First-principles data

Sr2PdAuIn4 (space group Amm2); DFT-r2SCAN; formation energy -0.67 eV/atom
Ga5Ni2Y (space group Immm); DFT-PBEsol; formation energy -0.52 eV/atom
V2IBr3 (space group C2/m); r²SCAN+U+rVV10; formation energy -1.09 eV/atom
Ti2AsTe2 (space group R-3m); r²SCAN+rVV10; formation energy -0.94 eV/atom
InNa5F8 (space group R-3m), started as R-3m; DFT-r2SCAN; formation energy -2.94 eV/atom
AgTi2 (space group I4/mmm); revPBE+D3; formation energy -0.06 eV/atom [measured: formation enthalpy -6.901 kJ/mol (powder, direct synthesis calorimetry)]
PtPd3Si4 (space group Pm); DFT-r2SCAN; formation energy -0.56 eV/atom
YCoRuSi2 (space group I-4m2); DFT-r2SCAN; formation energy -0.86 eV/atom
NbYN2 (space group P63/mmc); DFT-r2SCAN; formation energy -1.66 eV/atom
ScK3Br6 (space group C2/m); r²SCAN+D3(BJ)-ATM (remark: doubtful: it includes the strain energy of another functional's geometry); formation energy -2.15 eV/atom
Ca3As2 (calcium arsenide) (space group P-3m1); WC; formation energy -1.24 eV/atom
Bi2Pt6P (space group C2/m); DFT-r2SCAN; formation energy -0.19 eV/atom